Calculated properties

Li4AlCr3O8 (P2/m) was studied in HSE06, where its computed bandgap equals 5.16 eV. C18H28CoN14O2S2 (P-1) was studied in r2SCAN+rVV10, where its Co 3d orbital occupancy per atom equals 7.2, its centroid of the occupied Co 3d PDOS (E_VBM = 0) equals -1.91 eV, its C 2p orbital occupancy per atom equals 2.6, its centroid of the occupied C 2p PDOS (E_VBM = 0) equals -6.19 eV, its O 2p orbital occupancy per atom equals 5.0 and its centroid of the occupied O 2p PDOS (E_VBM = 0) equals -4.74 eV. Within r2SCAN+rVV10, Sr3Cu2Sb4 (C2/m) is found to have a mean atomic volume of 28.4 Å^3/atom. A thin film exposing the (0001) face of Au2In3 (thickness t ≈ 13 Å) was studied in PBEsol, where its a-axis lattice constant equals 4.458 Å, its mean distance to the closest neighbouring atom equals 2.767 Å and its out-of-plane distance between the outermost atoms equals 11.14 Å. CsMnIn2Cl5 (I4/mcm) was studied in r2SCAN+U+rVV10, where its Cs 5p orbital occupancy per atom equals 6.0, its centroid of the occupied Cs 5p PDOS (E_VBM = 0) equals -7.33 eV, its Mn 3d orbital occupancy per atom equals 5.2, its centroid of the occupied Mn 3d PDOS (E_VBM = 0) equals -3.65 eV, its In 5s orbital occupancy per atom equals 1.9 and its centroid of the occupied In 5s PDOS (E_VBM = 0) equals -2.18 eV. Within r2SCAN+rVV10, C9H6N6 (P-1) is found to have a C 2p orbital occupancy per atom of 2.5, a centroid of the occupied C 2p PDOS (E_VBM = 0) of -5.50 eV, a H 1s orbital occupancy per atom of 0.7, a centroid of the occupied H 1s PDOS (E_VBM = 0) of -6.83 eV, a N 2p orbital occupancy per atom of 3.4 and a centroid of the occupied N 2p PDOS (E_VBM = 0) of -5.27 eV. A neutral vacancy on the Nb sublattice in Sr3Nb6F20 (P-3c1) was studied in r2SCAN, where its ΔM_tot per vacancy equals 1 μ_B. Rb2BePo2 (Ibam) was studied in r2SCAN+rVV10, where its dNN(Be–Po) equals 2.61 Å and its dNN(Rb–Be) equals 3.64 Å. Within DD-RSH-CAM, an O-on-H substitution (site 1 of 3) in FrRb4H5 (Immm) (substituted fraction x = 1/15) (remark: doubtful) is found to have a computed largest eigenvalue gap in the neighborhood of the Fermi level of 4.869 eV. Within HSE06, BaS (P63/mmc) is found to have a mean atomic volume of 32.3 Å^3/atom. Measurements on BaS (Fm-3m) find a volume of 32.58 Å³/atom (diffraction). Within r2SCAN, InSbCl6 (C2/m) is found to have a crystal density of 3.174 g/cm³, a mean distance to the closest neighbouring atom of 2.548 Å, an a-axis lattice constant of 11.72 Å, a unit cell dimension b of 7.262 Å, a unit-cell parameter c of 6.707 Å and a β (conventional cell) of 124.5 degrees. Ti3Ta3Pt2 (R32) was studied in r2SCAN (remark: metallic, and in good metals electrons carry most of the heat), where its ratio of bulk modulus to shear modulus equals 1.91, its speed of sound (longitudinal) equals 5.11 km s⁻¹, its sound velocity vT (shear mode) equals 2.83 km s⁻¹, its average sound velocity equals 3.16 km s⁻¹, its ΘD equals 370 K and its theoretical minimum κL equals 0.93 W/m-K. CoCr2Se3S (Cm) (at 600 K) was studied in r2SCAN, where its phonon thermal conductivity along the a axis equals 1.3 W/m-K, its lattice thermal conductivity κl in the b direction equals 2.3 W/m-K and its κph ∥ c equals 1.9 W/m-K. Within r2SCAN, the (013) surface of TaFeSi (Pnma) is found to have a surface energy per unit area of 2.56 J m-2. Within r2SCAN+rVV10, C6H8O6 (P21) is found to have a ∂Eg/∂p of -22.2 meV/GPa, a computed dE_g/d ln V of 0.49 eV, a computed direct-gap volume deformation potential aV of 0.34 eV and a B of 22.2 GPa. Within r2SCAN, Re6P13 (R-3) (remark: metallic, and in good metals electrons carry most of the heat) is found to have a ratio of bulk modulus to shear modulus of 1.65, a speed of sound (longitudinal) of 6.28 km s⁻¹, a sound velocity vT (shear mode) of 3.64 km s⁻¹, an average sound velocity of 4.04 km s⁻¹, a ΘD of 481 K and a theoretical minimum κL of 1.2 W/m-K. Co3ZrO5 (P21/c) was studied in r2SCAN+U, where its ΔEf equals -2.06 eV per atom. Within r2SCAN, Hf2TaFe (P4/mmm) is found to have a worst-axis resistivity scaling figure of merit ρ0 × λ of 17.5 ×10⁻¹⁶ Ω m² and a current spin polarisation P of -7 %. MnCN2 (R-3m) was studied in HSE06+BSE, where its binding energy Eb of the lowest-energy direct exciton equals 0.495 eV, its first bright exciton energy EX equals 3.462 eV and its n(589 nm) with excitonic effects equals 2.290. Ba2ZnTe2F2 (P-4m2) (applied [001]–[100] shear of +2.25%) was studied in PBEsol, where its lowest zone-center optical phonon frequency (negative if imaginary) equals 60.06 cm⁻¹, its relative permittivity εr (electronic contribution, averaged over directions) equals 5.867 and its long-wavelength refractive index n∞ averaged over polarisation directions equals 2.422. Within r2SCAN, BaLaBiZrO6 (R3) is found to have a hole effective mass mh* harmonically averaged over directions of 1.616 m_0 and a median optical transition energy E_med of 7.596 eV. VBrCl3 (P21/m) was studied in r2SCAN+U+rVV10, where its electron effective mass for density of states calculations equals 11 m_0, its electron effective density of states (Nc) at 300 K equals 8.6e+20 per cm³, its CB1–CB2 separation within the CBM spin channel equals 0.00 eV, its mh* equals 5.0 m_0, its effective hole mass for density of states calculations equals 4.2 m_0 and its VB effective density of states at 300 K equals 2.2e+20 per cm³. Cs2Sc2US6 (C2/m) was studied in r2SCAN+rVV10, where its computed min. direct gap equals 0.76 eV and its computed electronic band gap Eg with SOC included equals 0.68 eV. CaLaPt2Zn2 (P-3m1) was studied in r2SCAN, where its avg. Bader vol. (Ca) equals 13.5 Å^3, its avg. Bader vol. (La) equals 21.4 Å^3, its avg. Bader vol. (Pt) equals 29.7 Å^3 and its avg. Bader vol. (Zn) equals 17.3 Å^3. A vacancy on the O sublattice in bixbyite Y2O3 was studied in r2SCAN, where its (+/2+) defect level above the top of the valence band equals 2.26 eV, its (0/+) defect level above the top of the valence band equals 3.48 eV and its (-/0) defect level above the top of the valence band equals 4.55 eV. Within r2SCAN+rVV10, DyCl3 (Cmcm) is found to have a G-modulus of 18.7 GPa, a Young's modulus of 47.0 GPa, a Poisson coefficient of 0.26, a crystal density of 4.76 g/cm³, a B of 25.2 GPa and a universal anisotropy factor AU of 2.3. As measured, DyCl3 (C2/m) has a density of 3.67 g/cm³ (273 K). Li4SnSiS6 (P1) (ε_[100] = +3%, uniaxial) was studied in PBEsol+D3, where its mean atomic volume equals 20.2 Å^3/atom. Within r2SCAN + spin-orbit coupling, holes in Lu2MoO6 (C2/c) is found to have a thermoelectric power at 900 K and a carrier density of 1e+18 cm⁻³ of 727 μV/K, a thermoelectric power at 900 K and a carrier density of 1e+19 cm⁻³ of 529 μV/K, a thermoelectric power at 900 K and a carrier density of 1e+20 cm⁻³ of 330 μV/K and a thermoelectric power at 900 K and a carrier density of 1e+21 cm⁻³ of 130 μV/K. BaSr5SSe3Te2 (Cm) (-2.4% uniaxial strain along [100]) was studied in HSE06, where its computed minimum direct energy gap equals 2.727 eV, its total energy per atom referenced to zero strain equals 4.912 meV/atom and its applied uniaxial stress (σ > 0 for tension) equals -2.019 GPa. Within MS1, Y2CS (R3m) ((11-20)-plane biaxial strain: -0.75%) is found to have a mean atomic volume of 19.1 Å^3/atom. Mg3AsN (P4/mbm) was studied in r2SCAN, where its EFG tensor eigenvalue Vzz for As equals -0.77 ×10²¹ V/m², its arsenic electric field gradient (EFG) asymmetry parameter equals 0.54, its As quadrupolar coupling magnitude equals 5.76 MHz, its highest As NQR frequency equals 3.01 MHz, its EFG tensor eigenvalue Vzz for N equals -0.041 ×10²¹ V/m² and its nitrogen electric field gradient (EFG) asymmetry parameter equals 0.00. Within r2SCAN, VMnAl2 (F-43m) (uniaxially strained by -3% along [110], zero transverse strain) (remark: without LO-TO splitting) is found to have an ω_max(Γ) of 456 cm⁻¹.